Computed values

PET-OMAD-S (machine-learned potential) predicts that Ag₂CuS₄Sb (space group #121) has a formation enthalpy of -0.1 eV/atom.

hybrid DFT (HSE06) gives Ga₄Mn (space group #229) (remark: not the ground state) an average DOS within approximately ±0.2 eV of the Fermi level of 0.223 states/eV per atom, a spin polarisation of the electronic states near the Fermi level of 64.46 % and a maximum local spin moment of 1.589 Bohr magnetons. When it is measured, the ordered moment is 0.8 μB (cubic PtHg4 type, for Mn, 1.5 K, neutron powder diffraction).